compound	space group	theory	bulk modulus K [GPa]	measured
fluorite-type PtAl2	Fm-3m	PET-OMAD-S (machine-learned potential)	133	-
NaGaSe2	I-42d	DFT-r2SCAN	32	-
Sc2TaReC4	Immm	DFT-PBE	224	-
tulameenite (FePt2Cu)	-	DFT-r2SCAN	221	-
half-Heusler LiZnP	-	PET-OMAD-S (machine-learned potential)	68	-
MgS	P6_3mc	DFT-PBEsol	58	MgS (Fm-3m): bulk modulus 78.9 GPa (powder, high-pressure equation of state)
Li3UO4	I4/mmm	r²SCAN+U	104	-
NaTi3N4	Cmmm	DFT-r2SCAN	236	-
EuPt2	Fd-3m	DFT-PBE	134	-
Sc2CoNi2Si5	Ibam	DFT-r2SCAN	156	-
antifluorite Rb2Se	Fm-3m	DFT (LDA)	18	-
AuCu3-type LaBi3	-	PET-OMAD-S (machine-learned potential)	51	-
Ba(OH)Cl·2H2O	P4/nmm	r²SCAN+rVV10	32	-
α-YAl3	-	DFT-r2SCAN	74	-
fcc Pd	-	DFT-PBEsol	204	bulk modulus 182 GPa (293 K)
CeZnF6	Fm-3m	r²SCAN+U	80	-